| formula | space group | case | functional | remark | result | expt. |
|---|---|---|---|---|---|---|
| YAuGa | P63mc | on the lattice of YAuSi | PBEsol | - | frequency of the lowest Γ-point optical mode (negative values denote imaginary frequencies) 68.84 cm⁻¹ | - |
| Bi2SeS | R3m | - | HSE06 | - | frequency of the lowest Γ-point optical mode (negative values denote imaginary frequencies) -40.24 cm⁻¹ | - |
| CaAl2Si2 | P63/mmc | - | PET-OMAD-S (machine-learned potential) | - | frequency of the lowest Γ-point optical mode (negative values denote imaginary frequencies) 73.98 cm⁻¹ | - |
| 2H-AsIn | - | -1% uniaxial strain along [11-20] | GFN1-xTB (tight binding) | - | frequency of the lowest Γ-point optical mode (negative values denote imaginary frequencies) 12.15 cm⁻¹ | - |
| AlAs3GaIn2Sb | Pmm2 | - | r²SCAN | - | frequency of the lowest Γ-point optical mode (negative values denote imaginary frequencies) 54.89 cm⁻¹ | - |
| Lu3S2 | R-3m | - | HSE06 | - | frequency of the lowest Γ-point optical mode (negative values denote imaginary frequencies) 77.29 cm⁻¹ | - |
| Sc5HfMn4 | P4/mmm | - | PET-OMat-S (machine-learned potential) | doubtful: it relaxed to a cell whose proportions differ from the given one's by over 8% | frequency of the lowest Γ-point optical mode (negative values denote imaginary frequencies) 46.59 cm⁻¹ | - |
| AgAsMgO4 | Cmcm | - | HSE06 | - | frequency of the lowest Γ-point optical mode (negative values denote imaginary frequencies) 54.20 cm⁻¹ | - |
| AuGaSrZn2 | Imm2 | - | PBEsol | - | frequency of the lowest Γ-point optical mode (negative values denote imaginary frequencies) 59.46 cm⁻¹ | - |
| Al3AsInSb3 | Cm | - | PBEsol | - | frequency of the lowest Γ-point optical mode (negative values denote imaginary frequencies) 35.95 cm⁻¹ | - |
| CSiSn | Cm | - | PBEsol | - | frequency of the lowest Γ-point optical mode (negative values denote imaginary frequencies) 75.16 cm⁻¹ | - |
| Cd5S5SnTe | P3m1 | on the lattice of Pb5SnS5Te | PBEsol | - | frequency of the lowest Γ-point optical mode (negative values denote imaginary frequencies) -30.70 cm⁻¹ | - |
| NbTi2AlB | P4/mmm | on the lattice of HfTi2AlB | PET-MAD-S 1.6 (machine-learned potential) | - | frequency of the lowest Γ-point optical mode (negative values denote imaginary frequencies) 165.2 cm⁻¹ | - |
| Ca2GaPt2 | Immm | - | HSE12 | - | frequency of the lowest Γ-point optical mode (negative values denote imaginary frequencies) 97.33 cm⁻¹ | - |
| KRhSe2 | P-3m1 | on the lattice of KRhS2 | PBEsol | - | frequency of the lowest Γ-point optical mode (negative values denote imaginary frequencies) 134.0 cm⁻¹ | - |
| Ga4P3Bi | R3m | - | PET-OMAD-S (machine-learned potential) | - | frequency of the lowest Γ-point optical mode (negative values denote imaginary frequencies) 33.82 cm⁻¹ | - |
| AlCo7 | Fm-3m | +1.5% uniaxial strain along [001], other dimensions held | PBEsol | - | frequency of the lowest Γ-point optical mode (negative values denote imaginary frequencies) 90.92 cm⁻¹ | - |
| AlNbO4 | I4_1md | - | r²SCAN | - | frequency of the lowest Γ-point optical mode (negative values denote imaginary frequencies) 76.39 cm⁻¹; orientation-averaged phonon thermal conductivity at 300 K 6.906 W m⁻¹ K⁻¹; κ_ph(300 K) perpendicular to the c axis 7.155 W m⁻¹ K⁻¹; lattice thermal conductivity κ_L along c at 300 K 6.407 W m⁻¹ K⁻¹; isotopically pure lattice thermal conductivity κ_pure at 300 K, averaged over x, y and z 6.907 W m⁻¹ K⁻¹ | AlNbO4 (C2/m): thermal conductivity 2 W/(m K) (polycrystal, 90.6% dense, 298 K, laser flash with DSC heat capacity) |
| Ba4BrI4P | C2/m | +1.6% biaxial strain in the (100) plane | PBEsol | - | frequency of the lowest Γ-point optical mode (negative values denote imaginary frequencies) 16.04 cm⁻¹; average high-frequency dielectric constant 4.197; long-wavelength refractive index n_∞ averaged over polarisation directions 2.049 | - |
| IrMnNiTa | Pmmm | on the lattice of VMnIrNi | MACE-MPA-0 (machine-learned potential) | - | frequency of the lowest Γ-point optical mode (negative values denote imaginary frequencies) 116.7 cm⁻¹ | - |
| Li2NNa | I-4m2 | - | PBEsol | doubtful | frequency of the lowest Γ-point optical mode (negative values denote imaginary frequencies) 171.4 cm⁻¹ | - |
| AsBa3H3Mg3P2 | R3 | - | HSE06 | - | frequency of the lowest Γ-point optical mode (negative values denote imaginary frequencies) 69.23 cm⁻¹ | - |
| Ba3Hf2O9Zr | P-3m1 | - | SevenNet-0 (machine-learned potential) | - | frequency of the lowest Γ-point optical mode (negative values denote imaginary frequencies) 80.57 cm⁻¹ | - |
| PTa | Pnma | - | PBEsol | - | frequency of the lowest Γ-point optical mode (negative values denote imaginary frequencies) 108.0 cm⁻¹ | - |
| AuMn3N | Pm-3m | - | HSE06 | not the ground state | frequency of the lowest Γ-point optical mode (negative values denote imaginary frequencies) 125.8 cm⁻¹ | - |
| B2 PdAl | Pm-3m | +2.4% biaxial strain in the (001) plane, other dimensions held | r²SCAN | - | frequency of the lowest Γ-point optical mode (negative values denote imaginary frequencies) 207.2 cm⁻¹ | - |
| Ni7Cu | Fm-3m | on the lattice of Pd7Cu | PET-OMat-S (machine-learned potential) | - | frequency of the lowest Γ-point optical mode (negative values denote imaginary frequencies) 53.14 cm⁻¹ | - |
| AlB2-type B2Sc | P6/mmm | - | LDA | - | frequency of the lowest Γ-point optical mode (negative values denote imaginary frequencies) 435.3 cm⁻¹ | - |
| As5Ga6Sb | P3m1 | - | GFN1-xTB (tight binding) | - | frequency of the lowest Γ-point optical mode (negative values denote imaginary frequencies) 25.08 cm⁻¹ | - |
| NbO4Ti | I-4m2 | - | SevenNet-0 (machine-learned potential) | - | frequency of the lowest Γ-point optical mode (negative values denote imaginary frequencies) 79.07 cm⁻¹ | - |
| Au2Ba4OS7Sr | Cm | +3% biaxial strain in the (100) plane, other dimensions held | r²SCAN | - | frequency of the lowest Γ-point optical mode (negative values denote imaginary frequencies) 38.54 cm⁻¹ | - |
| InMg2Rh3 | Cmmm | - | r²SCAN | - | frequency of the lowest Γ-point optical mode (negative values denote imaginary frequencies) 84.91 cm⁻¹ | - |